First-principles data

crystal  symmetry  system  theory  remark  result  experiment
monoclinic LaTaO₄  -  neutral oxygen vacancy, Wyckoff position 4e at (0.16, -0.01, 0.14), O-rich limit  r2SCAN  -  formation energy before geometry optimization 6.68 eV; change in total magnetic moment 0.0 μB  -
BaYCuTe3  Cmcm  (001) surface, ending in half a plane of BaCuTe over Te  r2SCAN+rVV10  -  offset of occupied surface levels above the VB edge 0.17 eV; half the trace of the surface stress tensor (tensile positive) 0.0 N/m  -
orthorhombic Ti₅VNiPd  Pmm2, #25  (100) biaxial strain, ε = +1.5%  PBEsol  -  minimum optical phonon frequency ω_min at the Γ point (imaginary modes negative) 142.3 1/cm  -
tetragonal CuInSe₂  I4̄2d, #122  -  dielectric-dependent hybrid r2SCAN  -  calculated band gap with SOC 0.80 eV  band gap 1.04 eV (298 K)
orthorhombic Ni₄PtGa  Imma, #74  -  r2SCAN  -  gallium 4p occupation number per atom 2.5; band center ε_4p − EF of occupied Ga states -4.34 eV  -
trigonal EuCd(OH)₂Cl₂  P3m1, #156  -  r2SCAN  -  L* value 39; color coordinate a* 1; CIELAB b* 14; chroma C* 14  -
rhombohedral TlAg₂AsCl₆  R3, #146  -  r2SCAN+rVV10  -  energy above the convex hull 69 meV per atom; atomization energy per atom 2.77 eV per atom; density 4.55 g/cm3; SOC-corrected formation energy -0.789 eV per atom  -
orthorhombic TeO₂  Aea2, #41  -  HSE06+D3(BJ)  doubtful  calculated Eg 0.38 eV  TeO2 (α, P41212): optical gap 3.75 eV
tungstenite (WS₂)  P6₃/mmc, #194  carbon-for-sulfur substitution neighboring a niobium-for-tungsten substitution  HSE06  -  M_tot (q = -1) 0 μB; M_tot (q = -2) 1 μB  -
orthorhombic V₂RuIr  Cmcm, #63  -  r2SCAN  -  N(EF) with SOC 0.47 per eV per atom; cohesive energy with SOC 5.91 eV per atom  -
triclinic VSb₃(PO₄)₆  P1, #1  -  r2SCAN+U shifted to the HSE06 gap  -  refractive index in the long-wavelength limit 1.67; clamped-ion dielectric permittivity ε(∞) 2.78; index of refraction at 589 nm 1.69; long-wavelength Δn 0.006; optical anisotropy Δn (589 nm) 0.009; absorption threshold for vertical transitions at α = 1 μm⁻¹ 3.42 eV  -
ZrSnTe4  Imma  neutral Te vacancy (next to 2 Sn and 1 Zr), 24-atom cell, from the pure elements  PBEsol  -  defect formation enthalpy ΔHf 0.71 eV  -
In0.6875Ga0.3125As0.6875Sb0.3125/GaSb on GaSb(001)  -  -  HSE06 + spin-orbit coupling  -  conduction-band edge of GaSb above that of In₀.₆₈₇₅Ga₀.₃₁₂₅As₀.₆₈₇₅Sb₀.₃₁₂₅ 0.731 eV; valence-band edge of In₀.₆₈₇₅Ga₀.₃₁₂₅As₀.₆₈₇₅Sb₀.₃₁₂₅ above that of GaSb -0.294 eV; calculated energy gap of In₀.₆₈₇₅Ga₀.₃₁₂₅As₀.₆₈₇₅Sb₀.₃₁₂₅ 0.153 eV; calculated energy gap of GaSb 0.589 eV  -
Ba3HfSn2O9  P-3m1  (10-10) surface, ending in half a plane of O over BaSnO, 2 O and BaHfO, from the bulk band edges  HSE06  -  E_vac − E_VBM 7.17 eV  -
cubic CeO₂ (111) covered by hexagonal Pd₂Si (0001)  -  -  r2SCAN+rVV10  this method failed a lab check: work of separation  work of separation W_sep 1.69 J/m2  -
monoclinic V₃O₅  Cc, #9  -  r2SCAN+U  -  FM stabilisation energy against the most favourable competing order -5.5 meV per magnetic atom  -
trigonal LaYNi₂Si₂  P3̄m1, #164  -  r2SCAN  -  calculated Eg 0.00 eV  -
cubic Cu₂O  Pn3̄m, #224  sodium-for-copper substitution neighboring an oxygen vacancy  HSE06  -  M_tot (q = 0) 0 μB  -
monoclinic Ni₃Ru₂Ir₄  C2/m, #12  -  r2SCAN  -  ρλ product along the least favorable axis 12.1 ×10⁻¹⁶ Ω m²  -
(131) orthorhombic Sc₂Ru₃Ga surface  Cmmm, #65  -  r2SCAN  -  E_surf 1.99 J/m2  -
tetragonal AgH₄WNSe₄  I4̄, #82  cell parameters taken from AgH₄WNS₄  HSE06+D3  -  calculated minimum direct band gap 2.147 eV; optical transition energy (median) 4.777 eV  -
Sc2Bi2Sb2Te9  Cm  -  PET-OMAD-S+D3(BJ) (machine-learned potential)  -  formation energy from the elements -0.50 eV per atom  -
hexagonal MnNiGa  P63/mmc  -  r2SCAN+DMFT at 600 K with a fixed double counting, paramagnetic, with an assumed rate for phonons  -  electrical resistivity at 600 K from dynamical mean-field theory 140 micro-ohm cm; paramagnetic-state thermoelectric power at 600 K from dynamical mean-field theory 22 uV/K  -
AlN  -  calcium-for-aluminum substitution neighboring a zirconium-for-aluminum substitution  HSE06  shallow levels aren't counted  highest stable q 2 e; most negative thermodynamically stable charge state -1 e  -
BiSbTe3  R3m  interstitial Bi, in the growth that favours it most  r2SCAN+rVV10 with HSE06 band edges  further charges may be stable  formation energy with the Fermi level at midgap 1.41 eV  -
tetragonal Sr₂MgMoO₆  I4/m, #87  -  r2SCAN+U  -  calculated Eg (direct) 2.65 eV  band gap 2.7 eV (powder, diffuse reflectance)
rhombohedral KBe₂(BO₃)F₂  R32, #155  -  r2SCAN  -  rigidity modulus 40.7 GPa; Young modulus 97.5 GPa; Poisson coefficient 0.20; density 2.44 g/cm3; B 27.8 GPa; elastic anisotropy index Aᵁ 6.3  density 2.41 g/cm³ (single crystal), bulk modulus 32 GPa (synchrotron powder XRD to 9.7 GPa)
(001) orthorhombic YPdSn surface  Pnma, #62  PdSn termination above Y  r2SCAN  -  perpendicular relaxation of the outermost tin atoms away from the slab's central plane 0.09 Å; perpendicular relaxation of the outermost palladium atoms away from the slab's central plane -0.26 Å  -
orthorhombic Hf₂AgN  Cmcm, #63  -  r2SCAN  -  L* value 79; color coordinate a* 1; CIELAB b* 6; chroma C* 6  -
Mg2Pt3O8  C2/m  Pt vacancy, site 2a at 0 0 0  r2SCAN with HSE06 band edges  further charges may be stable  unpaired-spin count for q = 0 2; unpaired-spin count for q = -2 2; unpaired-spin count for q = -3 1  -
tetragonal AgFeS₂  I4̄, #82  -  r2SCAN  -  magnetization M 0.00 μB/atom  -
(100) monoclinic MnFeSi₂ surface  P2₁, #4  -  RPBE  -  E_ads(O) from RPBE -0.372 eV  -